Computed values

DFT-r2SCAN run on tetragonal LaNi2Si2 (space group P4/nmm) finished: energy above the convex hull = 0.0 meV atom⁻¹, cohesive energy E_c = 5.29 eV per atom, N(E_F) = 0.64 per eV per atom, unrenormalized Sommerfeld coefficient γ_0 = 7.50 mJ/(mol K²), density = 6.45 g cm⁻³
DFT-r2SCAN run on monoclinic La3Cu3Si (space group C2/m) finished: energy above the convex hull = 55 meV atom⁻¹, cohesive energy E_c = 4.36 eV per atom, N(E_F) = 0.66 per eV per atom, unrenormalized Sommerfeld coefficient γ_0 = 10.85 mJ/(mol K²), density = 6.33 g cm⁻³
DFT-r2SCAN run on ZrCoCu2 (space group I4/mmm) finished: energy above the convex hull = 135 meV atom⁻¹, cohesive energy E_c = 4.63 eV per atom, N(E_F) = 0.37 per eV per atom, unrenormalized Sommerfeld coefficient γ_0 = 3.48 mJ/(mol K²), density = 8.56 g cm⁻³
DFT-r2SCAN run on tetragonal Ca2Pd4P3 (space group I-4m2) finished: energy above the convex hull = 0.0 meV atom⁻¹, cohesive energy E_c = 4.39 eV per atom, N(E_F) = 0.34 per eV per atom, unrenormalized Sommerfeld coefficient γ_0 = 7.20 mJ/(mol K²), density = 6.17 g cm⁻³
r²SCAN+U run on AgNiAuO4 (space group Imma) finished: energy above the convex hull = 120 meV atom⁻¹, N(E_F) = 0.38 per eV per atom, unrenormalized Sommerfeld coefficient γ_0 = 6.30 mJ/(mol K²), density = 8.19 g cm⁻³, ΔE_f with SOC = -0.440 eV per atom
DFT-r2SCAN run on tetragonal La2PdPt3Sn4 (space group P-4m2) finished: energy above the convex hull = 2 meV atom⁻¹, cohesive energy E_c = 5.17 eV per atom, N(E_F) = 0.51 per eV per atom, unrenormalized Sommerfeld coefficient γ_0 = 11.9 mJ/(mol K²), density = 10.55 g cm⁻³, ΔE_f with SOC = -0.949 eV per atom
DFT-r2SCAN run on triclinic MgAu3Ge (space group P-1) finished: energy above the convex hull = 130 meV atom⁻¹, cohesive energy E_c = 3.37 eV per atom, N(E_F) = 0.23 per eV per atom, unrenormalized Sommerfeld coefficient γ_0 = 2.70 mJ/(mol K²), density = 12.83 g cm⁻³, ΔE_f with SOC = -0.199 eV per atom
DFT-r2SCAN run on tetragonal KInGe (space group P4/nmm) finished: energy above the convex hull = 16 meV atom⁻¹, cohesive energy E_c = 2.62 eV per atom, N(E_F) = 0.19 per eV per atom, unrenormalized Sommerfeld coefficient γ_0 = 1.38 mJ/(mol K²), density = 4.29 g cm⁻³
DFT-r2SCAN run on orthorhombic Co3Rh (space group Pmmn) finished: energy above the convex hull = 25 meV atom⁻¹, cohesive energy E_c = 4.90 eV per atom, N(E_F) = 0.76 per eV per atom, unrenormalized Sommerfeld coefficient γ_0 = 7.20 mJ/(mol K²), density = 9.98 g cm⁻³
DFT-r2SCAN run on MnIrGa (space group Pnma) finished: energy above the convex hull = 0.0 meV atom⁻¹, cohesive energy E_c = 4.87 eV per atom, N(E_F) = 0.33 per eV per atom, unrenormalized Sommerfeld coefficient γ_0 = 2.31 mJ/(mol K²), density = 12.41 g cm⁻³, ΔE_f with SOC = -0.460 eV per atom
DFT-r2SCAN run on tetragonal Y2FePt9 (space group P4/mmm) finished: energy above the convex hull = 17 meV atom⁻¹, cohesive energy E_c = 6.12 eV per atom, N(E_F) = 0.61 per eV per atom, unrenormalized Sommerfeld coefficient γ_0 = 17.4 mJ/(mol K²), density = 16.81 g cm⁻³, ΔE_f with SOC = -0.750 eV per atom
DFT-r2SCAN run on orthorhombic Mn2FeB2 (space group Cmmm) finished: energy above the convex hull = 67 meV atom⁻¹, cohesive energy E_c = 5.01 eV per atom, N(E_F) = 0.42 per eV per atom, unrenormalized Sommerfeld coefficient γ_0 = 4.95 mJ/(mol K²), density = 6.86 g cm⁻³
r²SCAN+rVV10 run on cubic La3GaBr3 (space group Pm-3m) finished: energy above the convex hull = 0.0 meV atom⁻¹, cohesive energy E_c = 4.49 eV per atom, N(E_F) = 0.23 per eV per atom, unrenormalized Sommerfeld coefficient γ_0 = 3.85 mJ/(mol K²), density = 5.29 g cm⁻³
DFT-r2SCAN run on hexagonal BaSr2Au6 (space group P6/mmm) finished: energy above the convex hull = 10 meV atom⁻¹, cohesive energy E_c = 3.70 eV per atom, N(E_F) = 0.30 per eV per atom, unrenormalized Sommerfeld coefficient γ_0 = 6.30 mJ/(mol K²), density = 10.39 g cm⁻³, ΔE_f with SOC = -0.777 eV per atom
DFT-r2SCAN run on trigonal YMgPt2Ge2 (space group P-3m1) finished: energy above the convex hull = 18 meV atom⁻¹, cohesive energy E_c = 5.08 eV per atom, N(E_F) = 0.38 per eV per atom, unrenormalized Sommerfeld coefficient γ_0 = 5.34 mJ/(mol K²), density = 9.85 g cm⁻³, ΔE_f with SOC = -0.909 eV per atom
DFT-r2SCAN run on trigonal Hf2Ni6Al (space group P-3m1) finished: energy above the convex hull = 94 meV atom⁻¹, cohesive energy E_c = 5.38 eV per atom, N(E_F) = 0.43 per eV per atom, unrenormalized Sommerfeld coefficient γ_0 = 9.09 mJ/(mol K²), density = 10.39 g cm⁻³, ΔE_f with SOC = -0.462 eV per atom
DFT-r2SCAN run on orthorhombic MnRhP2 (space group Pmc21) finished: energy above the convex hull = 72 meV atom⁻¹, cohesive energy E_c = 4.49 eV per atom, N(E_F) = 0.38 per eV per atom, unrenormalized Sommerfeld coefficient γ_0 = 3.60 mJ/(mol K²), density = 6.81 g cm⁻³
DFT-r2SCAN run on Sc3Pt2Ga4 (space group C2/m) finished: energy above the convex hull = 17 meV atom⁻¹, cohesive energy E_c = 4.86 eV per atom, N(E_F) = 0.29 per eV per atom, unrenormalized Sommerfeld coefficient γ_0 = 6.03 mJ/(mol K²), density = 8.61 g cm⁻³, ΔE_f with SOC = -0.990 eV per atom
DFT-r2SCAN run on orthorhombic V3FeRh2 (space group Cmmm) finished: energy above the convex hull = 136 meV atom⁻¹, cohesive energy E_c = 5.14 eV per atom, N(E_F) = 0.95 per eV per atom, unrenormalized Sommerfeld coefficient γ_0 = 13.38 mJ/(mol K²), density = 8.58 g cm⁻³
DFT-r2SCAN run on rhombohedral Ca4Pt3Ag (space group R-3m) finished: energy above the convex hull = 30 meV atom⁻¹, cohesive energy E_c = 4.33 eV per atom, N(E_F) = 0.22 per eV per atom, unrenormalized Sommerfeld coefficient γ_0 = 4.16 mJ/(mol K²), density = 8.17 g cm⁻³, ΔE_f with SOC = -0.752 eV per atom
DFT-r2SCAN run on B19 MoRh (space group Pmma) finished: energy above the convex hull = 0.0 meV atom⁻¹, cohesive energy E_c = 5.73 eV per atom, N(E_F) = 0.74 per eV per atom, unrenormalized Sommerfeld coefficient γ_0 = 3.50 mJ/(mol K²), density = 11.4 g cm⁻³
DFT-r2SCAN run on trigonal Ti4Ga2CN (space group P-3m1) finished: energy above the convex hull = 1 meV atom⁻¹, cohesive energy E_c = 5.69 eV per atom, N(E_F) = 0.44 per eV per atom, unrenormalized Sommerfeld coefficient γ_0 = 8.40 mJ/(mol K²), density = 5.59 g cm⁻³
DFT-r2SCAN run on tetragonal HfMnPt2 (space group P4/mmm) finished: energy above the convex hull = 93 meV atom⁻¹, cohesive energy E_c = 6.14 eV per atom, N(E_F) = 0.32 per eV per atom, unrenormalized Sommerfeld coefficient γ_0 = 3.04 mJ/(mol K²), density = 16.07 g cm⁻³, ΔE_f with SOC = -0.886 eV per atom
DFT-r2SCAN run on pyrite-type NiAs2 (space group Pa-3) finished: energy above the convex hull = 18 meV atom⁻¹, cohesive energy E_c = 3.73 eV per atom, N(E_F) = 0.22 per eV per atom, unrenormalized Sommerfeld coefficient γ_0 = 1.53 mJ/(mol K²), density = 7.29 g cm⁻³; vs observed: density 7.24 g/cm³ (pyrite, 298 K)
r²SCAN+rVV10 run on pyrite-type MnTe2 (space group Pa-3) finished: energy above the convex hull = 0.0 meV atom⁻¹, cohesive energy E_c = 3.23 eV per atom, N(E_F) = 0.05 per eV per atom, unrenormalized Sommerfeld coefficient γ_0 = 0.36 mJ/(mol K²), density = 6.28 g cm⁻³, ΔE_f with SOC = -0.399 eV per atom; vs observed: density 6.15 g/cm³ (from lattice constant), formation enthalpy -124.7 kJ/mol, or -0.4308 eV/atom (powder, 298 K, EMF with liquid electrolyte)
DFT-r2SCAN run on tetragonal Y5Zn2Ga (space group I4/mcm) finished: energy above the convex hull = 30 meV atom⁻¹, cohesive energy E_c = 3.67 eV per atom, N(E_F) = 0.66 per eV per atom, unrenormalized Sommerfeld coefficient γ_0 = 12.56 mJ/(mol K²), density = 5.21 g cm⁻³
DFT-r2SCAN run on triclinic Pd2Au2Zn5 (space group P-1) finished: energy above the convex hull = 42 meV atom⁻¹, cohesive energy E_c = 2.83 eV per atom, N(E_F) = 0.26 per eV per atom, unrenormalized Sommerfeld coefficient γ_0 = 5.49 mJ/(mol K²), density = 11.57 g cm⁻³, ΔE_f with SOC = -0.348 eV per atom
DFT-r2SCAN run on tetragonal La2Pd3InAl4 (space group P-4m2) finished: energy above the convex hull = 63 meV atom⁻¹, cohesive energy E_c = 4.49 eV per atom, N(E_F) = 0.59 per eV per atom, unrenormalized Sommerfeld coefficient γ_0 = 13.9 mJ/(mol K²), density = 6.60 g cm⁻³
DFT-r2SCAN run on Mo3Rh3Pd2 (space group Immm) finished: energy above the convex hull = 62 meV atom⁻¹, cohesive energy E_c = 5.29 eV per atom, N(E_F) = 0.83 per eV per atom, unrenormalized Sommerfeld coefficient γ_0 = 15.60 mJ/(mol K²), density = 11.54 g cm⁻³
DFT-r2SCAN run on hexagonal LaCo6Si6 (space group P6/mmm) finished: energy above the convex hull = 259 meV atom⁻¹, cohesive energy E_c = 4.93 eV per atom, N(E_F) = 0.34 per eV per atom, unrenormalized Sommerfeld coefficient γ_0 = 10.3 mJ/(mol K²), density = 6.71 g cm⁻³
r²SCAN+rVV10 run on monoclinic K2PuZrTe4 (space group P2/m) finished: energy above the convex hull = 16 meV atom⁻¹, cohesive energy E_c = 4.00 eV per atom, N(E_F) = 0.47 per eV per atom, unrenormalized Sommerfeld coefficient γ_0 = 8.80 mJ/(mol K²), density = 5.67 g cm⁻³, ΔE_f with SOC = -1.285 eV per atom
r²SCAN+rVV10 run on RaEuAgS3 (space group C2/m) finished: energy above the convex hull = 29 meV atom⁻¹, cohesive energy E_c = 4.41 eV per atom, N(E_F) = 0.69 per eV per atom, unrenormalized Sommerfeld coefficient γ_0 = 9.72 mJ/(mol K²), density = 6.21 g cm⁻³, ΔE_f with SOC = -1.674 eV per atom